First-principles data

Mo2FeB2 (space group P4/mbm) by DFT (r2SCAN) → calculated band gap 0.0 eV
IrRhLa2B2 (space group P2_1) by DFT (r2SCAN) → calculated band gap 0.0 eV
RhLa4Se3 (space group Cmmm) by r2SCAN+rVV10 → density of states at the Fermi energy 0.69 per eV per atom
Ga2Au2Ir2TiHf (space group P-4m2) by DFT-PBEsol → lowest optical phonon frequency at Γ (imaginary shown as negative) 57.66 cm^-1, phonon contribution to the basal-plane electrical resistivity at 300 K 99.94 uOhm cm, c-axis ρe-ph at 300 K 231.0 uOhm cm, EPC constant λ 0.623, electron mean free path λ (300 K) 3.233 nm
VTaGe2 (space group C2/m) by DFT (r2SCAN) → volume 17 Å³/atom
α-W (110)/monoclinic AlGa3N4 (010) [wurtzite (11-20)] by r2SCAN+rVV10 (remark: this method failed a lab check: work of separation) → work of separation 3.18 J m⁻²
Au9PdMn2 (space group P4/mmm) by DFT (r2SCAN) → DOS at EF with SOC 0.36 per eV per atom
MgGaH5 (space group Pnma) by hybrid DFT (HSE06) → calculated band gap 4.8 eV
Rh3Ca2P3 (space group Pmmn) by DFT (r2SCAN) → Bader volume averaged over Ca sites 12.4 Å3, Bader volume averaged over Rh sites 18.6 Å3, Bader volume averaged over P sites 17.8 Å3
Zr2Mg3Sc2 (space group Cmmm) by DFT (r2SCAN) → spectral width of the indefinite-permittivity range 0.00 eV, average interband contribution to Im(ε) in the 800–2500 nm range 52
SrCu2Sn2 (space group C2/m) by DFT (r2SCAN) → plasma frequency 4.9 eV, vF,rms 0.75 ×10⁶ m/s, DOS at EF summed over both spin channels 0.37 per eV per atom, total e–ph coupling constant 0.40, transport e-ph coupling strength (λtr) 0.40, median phonon energy weighted by α_tr²F(ω)/ω 10 meV
Y2Si2O7 (space group P21/m) by PBEsol ΔSCF, scaled to measurement → estimated E_abs (Ce³⁺, lowest 4f→5d) 3.84 eV
PdBa6Sb2N (space group P2_1/c) by r2SCAN+rVV10 → DOS at EF with SOC 0.22 per eV per atom
VCuAg2Te4 (space group P-42m), holes by r2SCAN with spin–orbit coupling (remark: The undoped crystal's own electrons and holes change the coefficient by 10 μV/K or more up to 10¹⁸ per cm³ at 600 K and up to 10¹⁹ at 900 K, and the second set's often at heavier doping and lower temperature too. Those values hang on the gap, and on giving electrons and holes the same relaxation time. r2SCAN usually makes a gap too narrow) → (PF/τ)_max (300 K) 6.9 ×10¹⁰ W/(m K² s), (PF/τ)_max (600 K) 21 ×10¹⁰ W/(m K² s), (PF/τ)_max (900 K) 35 ×10¹⁰ W/(m K² s)
Mg2Si (space group Pnma), -1.6% uniaxial deformation along [001] by DFT (r2SCAN) → calculated band gap 0.0 eV [measured: unstrained Mg2Si (Fm-3m): band gap 0.77 eV (extrapolated to 0 K)]
Ag2Cr2O7 (space group C2/m) by DFT (r2SCAN) → energy above the hull (EAH) 0.0 meV per atom, cohesive energy per atom 4.35 eV/atom, theoretical density 4.53 g/cm³ [measured: Ag2Cr2O7 (P-1): density 4.77 g/cm³]
AlGa2Ta (space group I4/mmm), (100) slab, thickness t = 3.8 Å by hybrid DFT (HSE06) → calculated band gap 0.0 eV
A-La2O3, N_O-H_i by DFT (r2SCAN) (remark: the host may rearrange around N_O–H_i(+2)) → metastable (3+/2+) thermodynamic transition level above the valence band edge 0.66 eV, metastable (2+/+) thermodynamic transition level above the valence band edge 0.98 eV
Ag2ZnSnS4 (space group I-42m), Ta substituting for Sn, 1 in 4 by hybrid DFT (HSE06) (remark: doubtful: the moment doesn't fit the electron count, so bands are partly filled on this k-mesh) → calculated widest DOS gap near the Fermi level EF 1.032 eV, calculated highest occupied to lowest unoccupied eigenvalue gap 0.000 eV, net magnetic moment of the simulation cell (spin only) 0.750 μ_B, largest local magnetic moment (spin contribution) 0.496 μ_B
InCuPdMg (space group F-43m) by DFT (r2SCAN) → Fermi-level DOS projected onto Pd 4d orbitals (per eV per Pd atom) 0.19, Fermi-level DOS projected onto Cu 3d orbitals (per eV per Cu atom) 0.073, Fermi-level DOS projected onto In 5s orbitals (per eV per In atom) 0.079, Fermi-level DOS projected onto In 5p orbitals (per eV per In atom) 0.52
RuTi3Se6 (space group R-3) by r2SCAN with spin–orbit coupling → magnetocrystalline anisotropy constant 0.021 MJ/m³, magneto-crystalline anisotropy energy E_MCA 0.0085 meV per magnetic atom
Al8FeY2 (space group P4/mmm) by DFT (r2SCAN) → mean Fe spin magnetic moment including the spin polarization it induces 1.2 μ_B
CsRbAu2Te2Se4 (space group C2) by rev-vdW-DF2 → calculated Eg^dir 1.208 eV
V2O5 (space group Pnma), Mo_V center, crystallographic site 4c, frac. coords. [0.37, 0.25, 0.02] by r2SCAN+rVV10 with HSE06 band edges → zero-phonon line (ZPL) for hole capture at q = 0 2.65 eV, reorganization energy for hole capture by the q = 0 defect 0.31 eV, mean phonon energy Eph for capture of a hole by the 0 charge state 83 meV, PL peak position for radiative hole capture by the 0 charge state 2.35 eV
UNiBaSe3 (space group Cmcm) by r2SCAN+rVV10 → net magnetic moment μ 0.3 μB per atom
PbLu2Br2 (space group R-3m), at the lattice parameters of Lu2PbCl2 by r2SCAN+rVV10 → calculated band gap 0.0 eV
PuIn2KI6 (space group R3) by r2SCAN+rVV10 shifted to the HSE06 gap → refractive index extrapolated to infinite wavelength 2.06, electronic dielectric constant 4.23, RI at 589 nm 2.21, birefringence in the long-wavelength limit 0.045, birefringence Δn at 589 nm 0.119, photon energy hν at the 1 per micron onset of direct absorption 2.18 eV
LaSnF5 (space group C2/c) by DFT (r2SCAN) → Bader volume averaged over La sites 19.8 Å3, Bader volume averaged over Sn sites 26.7 Å3, Bader volume averaged over F sites 18.4 Å3
GaMn3N (space group Pm-3m), (100) slab, top layer MnGa, then Mn2N and, on the other side, top layer Mn2N, then MnGa by DFT (r2SCAN) → mean surface excess energy per unit area 1.15 J m⁻², mean tensile surface stress τ (in-plane average) 2.0 N/m
Y2AsSe (space group R-3m) by DFT (r2SCAN) → Bader volume averaged over Y sites 15.9 Å3, Bader volume averaged over As sites 33.1 Å3, Bader volume averaged over Se sites 32.7 Å3
FeRh2Pt5 (space group Fmmm) by DFT (r2SCAN) → intraband plasma frequency 5.07 eV, root mean square (RMS) electron velocity on the Fermi surface 3.78 ×10⁵ m/s, bulk resistivity × electron mean free path 8.46 ×10⁻¹⁶ Ω m², minimum plasma energy ħω_p 4.91 eV, max. plasma freq. 5.16 eV, ρλ product along the best axis 8.28 ×10⁻¹⁶ Ω m²
SrV2O6 (space group Pnma) by DFT (r2SCAN) → avg. on-site spring constant k of Sr 103 N/m, avg. on-site spring constant k of V 647 N/m, avg. on-site spring constant k of O 249 N/m